First-principles data

Task: estimate the r2SCAN result for the (001) surface of YCoSn (#62) (top layer Y, then Sn).
Answer: surface energy 1.56 J/m2

Task: estimate the r2SCAN result for Ca3Pd2 (#148).
Answer: electrons per atom (filled shells, Pd 4d) 9.7 and band centre from the Fermi level (filled shells, Pd 4d) -2.85 eV

Task: estimate the r²SCAN with HSE06 band edges result for a vacancy on the O sublattice in C-type Sc2O3 (growth conditions giving the lowest defect formation energy).
Answer: formation energy with Fermi level at valence band top (charge +2) -6.82 eV, formation energy with Fermi level at valence band top (charge +1) -3.56 eV, formation energy with Fermi level at valence band top (charge 0) 0.54 eV, formation energy with Fermi level at valence band top (charge -1) 5.75 eV and formation energy with Fermi level at valence band top (charge -2) 11.30 eV

Task: estimate the r2SCAN result for Sc2CuAg3 (#99).
Answer: field gradient Vzz (Cu) -1.99 ×10²¹ V/m², field gradient's asymmetry (Cu) 0.00, quadrupole coupling size (Cu) 10.6 MHz and highest NQR line (Cu) 5.30 MHz

Q: What does r²SCAN+rVV10 give for BaSn3S6 (P21/m)?
A: The rms displacement along one axis at 0 K (Ba) is 0.040 Å, the rms displacement along one axis at 0 K (Sn) is 0.042 Å and the rms displacement along one axis at 0 K (S) is 0.054 Å.

Task: estimate the MACE-MPA-0 (a learned potential that was trained on PBE), at its own relaxed structure and not DFT's result for Cu3Au-type Pd3Pb.
Answer: formation energy -0.29 eV/atom
In experiments on Pd3Pb (Pm-3m), the formation enthalpy is -118.4 kJ/mol (high-temperature direct synthesis calorimetry).

Q: What does r²SCAN+rVV10 shifted to the HSE06 gap give for Rb3PmTb2Te6 (#12)?
A: The refractive index at 589 nm (perpendicular to the ab plane) is 2.58, the refractive index at 589 nm (along b) is 2.88 and the refractive index at 589 nm (along a) is 2.88.

Task: estimate the r²SCAN+rVV10 result for C14H12CuN4O4 (#14).
Answer: elastic constant (C44) 7.2 GPa, elastic constant (C55) 35.5 GPa, elastic constant (C66) 3.8 GPa, elastic constant (C15) -35.9 GPa, elastic constant (C25) 7.0 GPa and elastic constant (C35) -21.1 GPa

Q: What does r2SCAN give for Mg2MnCr3S8 (R-3m)?
A: The log moment slope with log volume is 0.39 and the hydrostatic bulk modulus is 84.9 GPa.

Task: estimate the HSE06 result for Li2NpSe3 (#65).
Answer: computed band gap 1.69 eV

Task: estimate the r2SCAN result for Ba4SrAl5Ge (#187).
Answer: wavelength (dip in reflectance) 460 nm and reflectance (dip in reflectance) 47 %

Task: estimate the r²SCAN+U result for RbAlCrF6 (#74).
Answer: formation energy -3.34 eV/atom

Task: estimate the r2SCAN result for Co2GaAl (#225).
Answer: Curie Weiss temperature -206 K

Task: estimate the PBEsol result for Sn3GeO8 (#115) (under an applied pressure of 2.5 GPa) (remark: without LO-TO splitting).
Answer: highest zone-center phonon 780 cm-1

Task: estimate the SevenNet-0 (machine-learned potential) result for PbHg2SeTe2 (P3m1).
Answer: lowest optical phonon at the zone centre (negative if imaginary) 14.61 cm⁻¹

Q: What does r²SCAN+U give for Li5MnCl8 (Cmmm)?
A: The energy above hull is 4 meV/atom and the density is 2.30 g/cm³.

Task: estimate the r2SCAN result for the (110) surface of GdPd2Ga (Pnma).
Answer: work function 3.97 eV

Q: What does r²SCAN+U shifted to the HSE06 gap give for Rb2Li2CoO4 (#2)?
A: The onset of direct absorption at 1 per μm is 3.34 eV, the computed onset above band gap is 0.08 eV, the onset of direct absorption at 10 per μm is 3.63 eV, the direct absorption at 589 nm is 0.00 per μm and the efficiency of an ideal solar cell 0.5 μm thick by direct absorption is 2.2 %.

Q: What does DD-RSH-CAM give for a N substitutional on O in Ba2BiSbO6 (#12) (Wyckoff position 8j (0.03, 0.27, 0.3))?
A: The transition level above valence band (+1/0) is 0.55 eV, the transition level below conduction band (+1/0) is 2.93 eV, the transition level above valence band (0/-1) is 1.13 eV and the transition level below conduction band (0/-1) is 2.35 eV.

Task: estimate the r2SCAN result for orthorhombic CuNb2O6 (T/K = 600).
Answer: frequency below which heat is carried in 100 nm grains (50%) 83 cm-1 and frequency below which heat is carried in 100 nm grains (90%) 319 cm-1

Task: estimate the r2SCAN result for Ru-99 Mossbauer data on CrFeRu2 (#38).
Answer: mean isomer shift against Ru metal -0.01 mm/s

Q: What does r2SCAN give for Mg5Ni6In (#65)?
A: The mean Bader charge (Mg) is 1.57 e, the mean Bader charge (Ni) is -1.30 e and the mean Bader charge (In) is -0.01 e.

Task: estimate the r²SCAN, against HSE06's band edges result for interstitial H in Mg2Ge2As3P (#5).
Answer: defect's donor level, below the conduction-band bottom 0.62 eV, defect's deepest level, from the nearer band edge 0.62 eV, defect's acceptor level, above the valence-band top 1.15 eV and formation energy of interstitial H⁺ at the valence-band top 0.68 eV

Task: estimate the HSE06 result for the (100) surface of Ba2ThS6 (#137) (5.5-Å-thick slab).
Answer: surface energy 0.41 J/m2

Task: estimate the r2SCAN result for MoCo2NiSi5 (#8) (uniaxial strain ε = +1% along [001]).
Answer: longest distance from Ni to its first shell of neighbours 2.411 Å and mean transverse strain -0.296 %

Task: estimate the r²SCAN + SOC result for zinc-blende GaAs (F-43m) (remark: The undoped crystal's own electrons and holes change the coefficient by 10 μV/K or more up to 10¹⁸ per cm³ at 900 K, and the second set's often at heavier doping and lower temperature too. Those values hang on the gap, and on giving electrons and holes the same relaxation time. r2SCAN usually makes a gap too narrow. HSE06 gives these bands a gap of 1.26 eV).
Answer: undoped Seebeck coefficient (600 K) -524 μV/K and undoped Seebeck coefficient (900 K) -353 μV/K

Task: estimate the PBEsol result for Cu2Si (#225) (keeping the Cu2Ge lattice).
Answer: density of states within about 0.2 eV of the Fermi level 0.389 states/eV per atom and mean Fermi velocity 10.30 10⁵ m/s

Q: What does r²SCAN+U give for Mo2O3 (R-3c)?
A: The free path beyond which half of the heat is carried at 300 K by the Boltzmann equation in r2SCAN+U is 101.7 nm and the share of the heat-carrying phonons' scattering that is by four-phonon collisions at 300 K by the Boltzmann equation in r2SCAN+U is 2.3 %.

Q: What does r²SCAN with HSE06 band edges give for S on the P site in CdGaPS (#160) (growth conditions giving the lowest defect formation energy)?
A: The formation energy with Fermi level in mid gap is 0.10 eV.

Q: What does r²SCAN+U and HSE06 give for trirutile LiFe2F6 (#102) (remark: signs depend on the cell's orientation)?
A: The piezoelectric stress coefficient (e15) is -0.10 C/m², the piezoelectric stress coefficient (e31) is 0.10 C/m² and the piezoelectric stress coefficient (e33) is 0.28 C/m².

Task: estimate the r2SCAN result for La8Co3 (#148).
Answer: resistivity times mean free path along worst axis 36.2 ×10⁻¹⁶ Ω m² and spin polarisation of current -8 %

Q: What does r2SCAN give for LiYSe2 (#166)?
A: The energy above hull is 0.0 meV/atom, the cohesive energy is 4.65 eV/atom and the density is 4.54 g/cm³.